{"formula": "BaPbAlNbO6", "sg": "F-43m", "xc": "r2SCAN", "E_f [eV per atom]": -2.79}
{"formula": "ScAuGe", "sg": "P63mc", "case": "-0.5% biaxial strain in the (0001) plane", "xc": "PBEsol", "a-axis lattice constant [Å]": 4.289, "unit-cell parameter c [Å]": 6.812, "mass per unit volume [g cm⁻³]": 9.627, "mean nearest-neighbour (NN) spacing [Å]": 2.650, "shortest bond length from Sc to its first coordination sphere [Å]": 2.819, "longest Sc bond length in the first coordination shell [Å]": 3.406, "measured": "unstrained ScAuGe (P63mc): a = 4.308, c = 6.846 Å (X-ray diffraction)"}
{"formula": "KAg₃Se₂", "sg": "C2/m", "xc": "r2SCAN+rVV10", "electron DOS mass [m0]": 0.15, "smallest principal value of the conduction-band effective mass tensor [m0]": 0.13, "electron effective mass in the heaviest direction [m0]": 0.21, "energy separation to the next conduction band at the CBM [eV]": 1.36, "hole density-of-states effective mass [m0]": 2.03, "effective hole mass m_h* along the direction of smallest mass [m0]": 0.29}
{"formula": "MoBeB", "sg": "P63/mmc", "xc": "r2SCAN", "shear modulus G [GPa]": 216.4, "Young's modulus of elasticity [GPa]": 509}
{"formula": "AlYO₃", "sg": "P3m1", "xc": "PBE", "m_h* (harmonic average over directions) [m0]": 1.284}
{"formula": "bcc Nb", "case": "pressurized to 20 GPa", "xc": "r2SCAN", "near-Fermi-level density of states (DOS, window half-width ≈ 0.2 eV) [states/eV per atom]": 1.292, "average v_F [10⁵ m/s]": 6.480, "polarization-averaged intraband plasma energy [eV]": 10.24, "ρ × λ (directional average) [10⁻¹⁶ Ω m²]": 3.638, "measured": "Nb (Im-3m) at ambient pressure: plasma energy = 7.91 eV (from infrared Drude fit, optical), product of resistivity and mean free path = 3.72 10⁻¹⁶ Ω m² (the material constant of Mayadas et al.)"}
{"formula": "CuScO₂:Mg (N_Mg = 10^19.97 cm⁻³, T_growth = 1100 °C, anion share = 0.8, Cu share = 1)", "xc": "HSE06 defect energies in mass-action equilibrium", "log10 p (cm^-3)": 19.15, "log₁₀(compensating charge density/cm⁻³)": 17.93, "solid solubility as log10(atoms/cm³)": 20.21, "chemical potential excess over saturation [eV]": -0.113}
{"formula": "Sr₂MnTiO₆", "sg": "P4/mmm", "xc": "r2SCAN+U", "volume per atom [A^3/atom]": 11.4}
{"formula": "MgCdSe₂ (112̄0) surface", "sg": "P3m1", "case": "6.4 Å thin film", "xc": "PBEsol", "surface electron affinity (EA) [eV]": 3.78}
{"formula": "RbBeP", "sg": "P6₃/mmc", "xc": "r2SCAN+rVV10", "mass per unit volume [g cm⁻³]": 3.13, "cohesive energy [eV per atom]": 3.27}
{"formula": "Li₂BeAlH₆", "sg": "P3̄", "xc": "r2SCAN", "magnetization M [Bohr magnetons per atom]": 0.00}
{"formula": "fcc Ca", "sg": "Fm-3m", "case": "at 6 GPa", "xc": "WC", "average v_F [10⁵ m/s]": 2.676}
{"formula": "PbO", "sg": "P2₁/c", "xc": "r2SCAN+rVV10", "mass per unit volume [g cm⁻³]": 9.53, "cohesive energy [eV per atom]": 4.20, "measured": "PbO (phase not stated): density = 9.5 g/cm³ (given as specific gravity), cohesive energy = 662 kJ/mol (heats of formation)"}
{"formula": "NaMnTiF₆", "sg": "P3̄1c", "xc": "r2SCAN", "remark": "the magnetic order is undecided", "magnetization M [Bohr magnetons per atom]": 0.00}
{"formula": "Ir₂RhAg", "sg": "P3m1", "xc": "r2SCAN", "volume per atom [A^3/atom]": 14.8}
{"formula": "CsMnF₂", "sg": "Cmcm", "xc": "r2SCAN+U", "remark": "the magnetic order is undecided", "magnetization M [Bohr magnetons per atom]": 1.11}
{"formula": "Na2Te", "sg": "Fm-3m", "case": "at 6 GPa", "xc": "GW (G₀W₀@LDA)", "calculated E_g^dir [eV]": 4.013}
{"formula": "AgYbO2", "sg": "R-3m", "xc": "r2SCAN", "remark": "the magnetic order is undecided", "magnetization M [Bohr magnetons per atom]": 0.00}
{"formula": "GaInN₂", "sg": "P4̄m2", "xc": "PET-OMAD-S (machine-learned potential)", "E_f [eV per atom]": -0.26}
{"formula": "Ru₅Rh₂", "sg": "C2/m", "xc": "PBEsol", "E_f [eV per atom]": 0.06}
{"formula": "L21 Cu₂HfAl", "xc": "PBE", "mass per unit volume [g cm⁻³]": 9.19, "energy relative to competing phases [meV/atom]": -41, "cohesive energy [eV per atom]": 4.55, "DOS at the Fermi level [per eV per atom]": 0.31}
{"formula": "RuRh₂Zn₅", "sg": "Pnma", "xc": "r2SCAN+rVV10", "shear modulus G [GPa]": 57, "Young's modulus of elasticity [GPa]": 155}
{"formula": "perovskite BiRhO₃", "xc": "r2SCAN", "mass per unit volume [g cm⁻³]": 9.82, "energy relative to competing phases [meV/atom]": 25, "cohesive energy [eV per atom]": 4.32}
{"formula": "Ca2NCl", "sg": "R-3m", "case": "on the lattice of Sr2NCl", "xc": "PBEsol", "min. optical phonon freq. at Γ (imag. as negative) [cm^-1]": 59.76}